PET-MAD-S 1.6 (machine-learned potential) predicts that trigonal Mo6B2Ge [P312] has a shear modulus (Hill average) of 78.27 GPa, a Young's modulus (Hill average) of 210.7 GPa, a highest zone-centre vibration of the computed cell of 732.7 cm⁻¹, an energy of mixing from Mo2Ge and Mo2B in the P-31m structure of 166.1 meV/atom, a Poisson's ratio (Hill average) of 0.346 and a longitudinal speed of sound in a polycrystal of 6.273 km/s.

r2SCAN+rVV10 predicts that CsTeSe3 [P21/c] has a bulk over shear modulus of 2.07, a longitudinal sound speed of 2.49 km/s, a transverse sound speed of 1.35 km/s, a mean sound speed of 1.51 km/s, a Debye temperature of 139 K and a minimum lattice thermal conductivity of 0.28 W/(m K).

a hybrid's calculation of manganese's light (HSE06 ΔSCF on r2SCAN+U's structure, scaled to measurement) predicts that orthorhombic SnCaTeO6 [Pna21] has an energy of Mn²⁺'s emission of 2.16 eV.

r2SCAN+D3(BJ) predicts that a sheet of Sr2CaI6 [C2/m] (1 layer) has a formation energy of -2.11 eV/atom.